Simulation summary

Q: What does r²SCAN+rVV10 with HSE06 band edges give for Va$_\text{Se}$ in Ag$_{2}$In$_{2}$TeSe$_{3}$ (space group C2, #5) (2b site (0, 0.76, 0.5), under growth conditions most favorable to the defect) (remark: further charges may be stable)?
A: The defect formation energy of the +2 charge state for E$_{F}$ at the valence band edge is 1.22 eV, the defect formation energy of the 0 charge state for E$_{F}$ at the valence band edge is 1.33 eV, the defect formation energy of the -1 charge state for E$_{F}$ at the valence band edge is 2.33 eV and the defect formation energy of the -2 charge state for E$_{F}$ at the valence band edge is 3.58 eV.

Q: What does r²SCAN with HSE06 band edges give for the GaN (000$\bar{1}$)/NiSi interface (remark: this method failed its lab check)?
A: The E$_{c}$ − E$_{F}$ at the interface is -0.38 eV and the E$_{F}$ − E$_{v}$ at the interface is 3.53 eV.

Task: estimate the r2SCAN result for AlCrS$_{3}$ (space group Pnma, #62) (at 600 kelvin).
Answer: median mean free path of heat carriers 47 nm, median group velocity of heat-carrying phonons 2.9 km/s and median heat-carrier lifetime 15 ps

Task: estimate the r²SCAN+rVV10 result for RbAgSe (space group P6$_{3}$/mmc, #194).
Answer: main component V$_{zz}$ of the EFG tensor at Rb -2.47 ×10²¹ V/m², rubidium electric field gradient (EFG) asymmetry parameter 0.00, abs(C$_{Q}$) for Rb 7.96 MHz, highest ν$_{NQR}$(Rb) 3.98 MHz, main component V$_{zz}$ of the EFG tensor at Ag 19.8 ×10²¹ V/m² and silver electric field gradient (EFG) asymmetry parameter 0.00

Q: What does an independent-particle absorption spectrum (r²SCAN, shifted to HSE06's gap) give for InAlO$_{3}$ (space group P6$_{3}$/mmc, #194)?
A: The computed blueshift of the optical absorption onset from the electronic band gap is 0.34 eV, the Δn at 589 nm is 0.044 and the index of refraction n for 589 nm light is 1.87.

Q: What does r2SCAN give for SrPdAu$_{4}$In (space group I$\bar{4}$m2, #119)?
A: The volume per atom is 20.2 Å³/atom.

Task: estimate the HSE06 result for ZrAg$_{5}$Ga (space group P4/mmm, #123) (using the ZrPd$_{5}$Ga cell parameters).
Answer: density of states N(E) averaged over approximately E$_{F}$ ± 0.2 eV 0.702 states/eV per atom

Task: estimate the r2SCAN result for Na$_{4}$Be$_{4}$AsP$_{3}$ (space group I4mm, #107) (pressurized to 9 GPa).
Answer: computed direct gap E$_{g}$,dir 1.966 eV

Task: estimate the r2SCAN result for YPd$_{2}$Zn$_{2}$ (space group P2$_{1}$/m, #11).
Answer: C$_{46}$ 17.5 GPa

Task: estimate the HSE06 result for C$_{15}$H$_{15}$AsMoO$_{3}$Si (space group P$\bar{1}$, #2).
Answer: computed min. direct gap 2.74 eV and computed fundamental gap including spin–orbit effects 2.73 eV

Q: What does r2SCAN give for Ho3Co2Ge4 (space group C2/m)?
A: The theoretical density is 9.06 g/cc, the energy above the lowest-energy combination of other phases is 8 meV atom⁻¹ and the DOS(E$_{F}$) is 0.46 per eV per atom.

Task: estimate the r2SCAN result for Au$_{2}$InGa$_{2}$ (space group P6$_{3}$/mmc, #194) (uniaxial strain ε = +2% along [0001]).
Answer: lattice constant a 4.190 angstrom, unit cell dimension c 13.35 angstrom, theoretical density 10.61 g/cc, average nearest-neighbor distance 2.670 angstrom, minimum first-shell coordination distance d$_{min}$ of Au 2.626 angstrom and longest Au–X distance (X = first-shell neighbor) 3.001 angstrom
In the lab, unstrained Au2InGa2 (P63/mmc) shows a = 4.205, c = 12.967 Å (powder X-ray diffraction).

Q: What does r²SCAN+U give for YMnW$_{2}$O$_{8}$ (space group P1, #1)?
A: The magnitude of the Mn spin magnetic moment with spin-orbit coupling is 4.08 Bohr magnetons.

Task: estimate the r2SCAN result for LaCe$_{2}$RhPd$_{2}$Pb$_{3}$ (space group Amm2, #38).
Answer: number of electrons in occupied 4f states per Ce atom 1.2, occupied Ce 4f band center relative to the Fermi level -0.27 eV, number of electrons in occupied 4d states per Rh atom 8.4, occupied Rh 4d band center relative to the Fermi level -2.16 eV, number of electrons in occupied 4d states per Pd atom 9.2 and occupied Pd 4d band center relative to the Fermi level -3.33 eV

Task: estimate the r²SCAN+U with the gap of HSE06, with independent particles result for Zr$_{11}$VO$_{24}$ (space group P1, #1).
Answer: optical constant k of the film at 365 nm 0.01 and n$_{film}$(365 nm) 2.21

Q: What does r2SCAN give for Mn$_{3}$Ir (space group Pmmn, #59)?
A: The C$_{11}$ is 275 GPa, the C$_{12}$ is 62.3 GPa, the C$_{13}$ is 72.7 GPa, the C$_{22}$ is 237 GPa, the C$_{23}$ is 110 GPa and the C$_{33}$ is 210 GPa.

Task: estimate the r2SCAN result for Ba3CoN3 (space group P63/m).
Answer: bulk modulus B$_{0}$ 35 GPa

Q: What does r2SCAN give for MnCoPt$_{6}$ (space group P4mm, #99)?
A: The magnetic moment is 0.00 Bohr magnetons per atom.

Q: What does r²SCAN+DMFT at 600 K with a fixed double counting, paramagnetic give for AlTiMo$_{3}$N$_{6}$ (space group P6$_{3}$22, #182) (double counting: fixed, bands: r2scan, kelvin: 600)?
A: The paramagnetic DMFT band gap is 0.0 eV, the m*/m$_{band}$ (DMFT) is 1.11, the γ$_{DMFT}$ per f.u. is 12.0 mJ/(mol K²), the max. long-lived local moment m$_{z}$ (DMFT, PM phase) is 0.17 Bohr magnetons and the maximum instantaneous local moment along a single axis (DMFT) is 1.39 Bohr magnetons.

Q: What does SevenNet-l3i5 (machine-learned potential) give for ZrPtO$_{4}$ (space group I4$_{1}$md, #109)?
A: The bulk modulus B$_{0}$ is 208 GPa.

Q: What does PET-OMAD-S (machine-learned potential) give for In$_{4}$BiSb$_{2}$Se (space group I$\bar{4}$2m, #121) (+2% biaxial strain in (100), no Poisson relaxation)?
A: The ΔE vs. the undeformed cell is 6.931 meV atom⁻¹ and the average in-plane stress (tensile positive) is 1.466 GPa.

Q: What does r²SCAN with HSE06 band edges give for Mo$_\text{V}$ in CaV$_{2}$O$_{6}$ (space group C2/m, #12)?
A: The 300 K emission peak width (FWHM) for capture of a VBM hole by the 0 charge state is 0.51 eV.

Q: What does HSE06 give for a defect pair of vanadium on the Si site and Sc on the Si site in 4H-SiC?
A: The (0/+) donor level above the valence band is 0.05 eV, the donor ionization energy (0/+) is 3.09 eV, the acceptor ionization energy (-/0) is 1.63 eV, the (-/0) acceptor level below the conduction band is 1.51 eV, the (2-/-) double acceptor level above the valence band is 2.71 eV and the (2-/-) double acceptor level below the conduction band is 0.43 eV.

Task: estimate the r²SCAN+rVV10 result for TaWV2S8 (space group Pmm2).
Answer: density of states N(E) averaged over approximately E$_{F}$ ± 0.4 eV 0.275 states/eV per atom, DOS spin polarization near E$_{F}$ -26.70 % and highest spin magnetic moment among all atomic sites 1.255 Bohr magnetons